First-principles data

DFT-r2SCAN gives intermetallic FePd4ZnGa2 (P4/mmm) a mean atomic volume of 14.2 Å3/atom.
PET-OMat-S+D3(BJ) (machine-learned potential) predicts that beta-InSe (P63/mmc) (+1% uniaxial strain along [1-100]) has a mean atomic volume of 29.7 Å3/atom.
DFT-PBEsol predicts that MgHgZn2S3Se (Cm) has a mean atomic volume of 22.3 Å3/atom.
DFT-r2SCAN predicts that scandium tantalum carbide (ScTa2C3) (P-3m1) has a mean atomic volume of 11.5 Å3/atom.
DFT-HSE06 gives strontium calcium sulfide (Sr3CaS4) (Pm-3m) a mean atomic volume of 26.5 Å3/atom.
DFT-r2SCAN gives rubidium samarium oxide (RbSmO2) (R-3m) a mean atomic volume of 18.2 Å3/atom. In experiments on it, the volume is 18.23 Å³/atom (diffraction).
DFT-r2SCAN gives AgGaGeO4 (I-4) a mean atomic volume of 14.7 Å3/atom.
r2SCAN+U predicts that thallium bismuth iron oxide (TlBi2FeO6) (P21/c) has a mean atomic volume of 13.4 Å3/atom.
vdW-DF3-opt1 predicts that rock-salt TlBr (Fm-3m) has a mean atomic volume of 35.4 Å3/atom. In experiments on TlBr (Pm-3m), the volume is 31.52 Å³/atom (diffraction).
r2SCAN+rVV10 predicts that mercury rhenium oxide (HgReO3) (I4mm) has a mean atomic volume of 16.1 Å3/atom.
DFT-r2SCAN gives barium zirconium tantalum oxide (Ba8Zr3Ta4O24) (Cmmm) a mean atomic volume of 14.8 Å3/atom.
r2SCAN+rVV10 gives potassium thallium telluride (KTlTe) (Pnma) a mean atomic volume of 36.9 Å3/atom.